Calculated properties

crystal; symmetry; method; remark; result; observed
Ag2RuCl6; P-1; HSE06; -; theoretical direct gap Eg^dir 1.38 eV; -
Na₃LaNd₂Se₆; C2/m; HSE06; 4f levels left out; theoretical direct gap Eg^dir 2.97 eV; -
ordered Hf₀.₂₅Ti₀.₇₅O₂; Ia3̄; HSE06; -; "theoretical direct gap Eg^dir 4.00 eV; bandgap calculated with spin–orbit coupling (SOC) 3.91 eV; theoretical density 6.30 g/cm³; formation energy with respect to competing phases 225 meV per atom"; -
C₈H₉F₈N₄NiP; C2/c; r2SCAN+rVV10; -; theoretical direct gap Eg^dir 2.40 eV; -
Ca(H2PO4)2·H2O; P-1; r2SCAN+rVV10; -; theoretical direct gap Eg^dir 6.24 eV; -
Sr₂CaWO₆; P2₁/c; r2SCAN+D4; -; theoretical direct gap Eg^dir 3.64 eV; band gap 3.51 eV (double perovskite, powder, optical gap quoted from earlier work)
AgCuPdF₆; P4₂nm; r2SCAN; -; theoretical direct gap Eg^dir 0.20 eV; -
K2LaP2S7; P21/c; r2SCAN+rVV10; -; theoretical direct gap Eg^dir 2.63 eV; -